formula  space group  case  method  remark  result  experiment
Tl3Ce3PaS8  R-3m, rhombohedral  -  r2SCAN+rVV10  -  in-plane electron effective mass m*ab 9.0 m_0; me* along c 36 m_0  -
TiMn3RuP4  P2_1/m, monoclinic  -  r2SCAN+rVV10  -  theoretical density 5.93 g/cm^3; energy relative to competing phases 129 meV atom⁻¹; atomization energy per atom 4.68 eV atom⁻¹; density of states at the Fermi level 0.52 per eV per atom  -
Ti6Co2N  P21/c  -  r2SCAN  -  maximum ρλ over the transport axes 35.0 ×10⁻¹⁶ Ω m²  -
Ba2ZnAs2  Ibam, orthorhombic  -  HSE06 + spin-orbit coupling  -  intrinsic Saa(600 K) -72 μV/K; intrinsic Saa(900 K) -56 μV/K; undoped thermopower at 600 K with ∇T along b -613 μV/K; undoped thermopower at 900 K with ∇T along b -521 μV/K; intrinsic c-axis thermopower at 600 K 254 μV/K; intrinsic c-axis thermopower at 900 K 274 μV/K  -
Ca4PdIn  C2/c  (010) surface, 13.8 Å film  HSE06  -  computed band-gap energy 0.0 eV  -
Pm-3m YAg(100) on Pmc21 ScAlN2(010) [wurtzite (10-10)]  -  -  r2SCAN+rVV10  -  shortest film–substrate distance 2.31 Å; dipole potential step across the interface 1.60 eV  -
YInWO6  P4_2nm, tetragonal  -  r2SCAN  -  Fröhlich α (holes) 3.80; h⁺ polaron binding energy 300 meV; polaron-renormalised hole mass 5.8 m_0; average LO phonon energy 75 meV  -
TbIr3B2  P6/mmm  -  r2SCAN  -  temperature coefficient of resistance (TCR) at 300 K 0.36 % per K; 77 K resistivity 9.8 μΩ·cm; ρ_wire (8 nm, 300 K, best of three axes) 34 μΩ·cm; current-weighted average electron MFP ⟨ℓ⟩ at 300 K 4.5 nm; Drude relaxation time at 300 K 5.3 fs; Wiedemann–Franz electronic thermal conductivity at 300 K 15 W/(m·K)  -
La8NiRuRh2  P2/m, monoclinic  -  r2SCAN  -  zz component of the Ni electric-field-gradient tensor in its principal axis system -4.27 ×10²¹ V/m²; EFG asymmetry parameter η at the Ni site 0.82; magnitude of e²qQ/h at the Ni site 16.7 MHz; highest NQR transition frequency for Ni 9.24 MHz; zz component of the Ru electric-field-gradient tensor in its principal axis system -4.89 ×10²¹ V/m²; EFG asymmetry parameter η at the Ru site 0.94  -
TiVGaN  P-3m1, trigonal  -  r2SCAN  -  magnitude of e²qQ/h at the V site 1.10 MHz; highest NQR transition frequency for V 0.235 MHz; zz component of the Ga electric-field-gradient tensor in its principal axis system -13.6 ×10²¹ V/m²; EFG asymmetry parameter η at the Ga site 0.00; magnitude of e²qQ/h at the Ga site 56.2 MHz; highest NQR transition frequency for Ga 28.1 MHz  -
V5RhGa2  P-4m2, tetragonal  -  r2SCAN  metallic, and in good metals electrons carry most of the heat  Pugh ratio (K/G) 1.95; longitudinal sound velocity 6.59 km/s; S-wave velocity VS 3.64 km/s; Debye-averaged speed of sound 4.05 km/s; θD 509 K; glass limit of κ_lat 1.4 W/(m·K)  -
KSnSb  P3m1, trigonal  on the lattice of RbSnSb  HSE06  -  computed band-gap energy 0.6 eV  unstrained KSnSb (P63mc): optical gap 0.54 eV (from a Tauc plot for an indirect gap, at an unstated temperature, by diffuse reflectance)
14H-SiC  -  at 600 K  r2SCAN  -  cubic force at classical thermal amplitudes (% of harmonic) 14; 4ph percentage of the scattering rate of heat-carrying modes 3; Wigner coherence term as a percentage of total κL 2  -
SrThCl6  R-3, rhombohedral  -  PET-MAD-S 1.6 (machine-learned potential)  without LO-TO splitting  highest phonon wavenumber at q = 0 (without LO–TO splitting) 304 1/cm  -
C8H6Br2Cl2CuN4(001)  P2_1/c, monoclinic  outermost layer H (out of NH), subsurface C, N (out of NH), H, C, C, Cl, NBr, C, CuH2, C, NBr, Cl, C, C, H, NH, C, C, NH and H, from the bulk band edges  r2SCAN+rVV10  -  surface ionisation energy 5.4 eV  -
Mg5RhCu4  P4/mmm, tetragonal  -  r2SCAN  -  compression modulus 84 GPa  -
Ni2Al  Cmc2_1, orthorhombic  at 2.5 GPa  r2SCAN  -  density of states within about 0.2 eV of the Fermi energy 0.708 states/eV per atom  -
Ti2Ni2Si  Immm  -  PBEsol  -  lowest zone-center optical phonon frequency (negative if imaginary) 148.5 1/cm  -
LiInSiO4 olivine  -  hole transport  HSE06 + spin-orbit coupling  -  thermoelectric power (TEP) at 900 K with doping of 1e+18 per cubic centimetre 844 μV/K; thermoelectric power (TEP) at 900 K with doping of 1e+19 per cubic centimetre 646 μV/K; thermoelectric power (TEP) at 900 K with doping of 1e+20 per cubic centimetre 448 μV/K; thermoelectric power (TEP) at 900 K with doping of 1e+21 per cubic centimetre 250 μV/K  -
Cu2MgSe2  R-3m, rhombohedral  -  r2SCAN  -  Cu root mean square displacement (1D RMSD) at 298 K 0.151 Å; Mg root mean square displacement (1D RMSD) at 298 K 0.115 Å; Se root mean square displacement (1D RMSD) at 298 K 0.096 Å  -
Bi3In5S12  C2/m, monoclinic  indium on the bismuth site (In_Bi), site 4i at 0.45 0 0.29  HSE06  further charges may be stable  transition level ε(0/-2) measured from the VBM 1.70 eV; transition level ε(0/-2) measured down from the CBM 0.40 eV  -
CrMn2Co  P4/mmm, tetragonal  -  r2SCAN  -  wavelength at the reflectance minimum 540 nm; reflectance at the dip 50 %  -
Hg2ZnS3  Cmc2_1, orthorhombic  -  r2SCAN  -  longitudinal e_max 0.53 C/m2; maximum longitudinal piezoelectric strain coefficient 9.1 pC/N; maximum shear piezoelectric charge constant 17.8 pC/N; magnitude of the hydrostatic piezoelectric coefficient dh 1.1 pC/N; highest longitudinal piezoelectric coefficient g 59.1 mV m/N; largest squared electromechanical coupling coefficient for thickness vibration 1.8 %  -
K2SrCdSb2  Pmc2_1, orthorhombic  -  r2SCAN+rVV10 and r2SCAN  signs depend on the cell's orientation  d15 coefficient 10.1 pC/N; d24 coefficient 22.0 pC/N; d31 coefficient 8.1 pC/N; d32 coefficient 7.3 pC/N; d33 coefficient -17.1 pC/N  -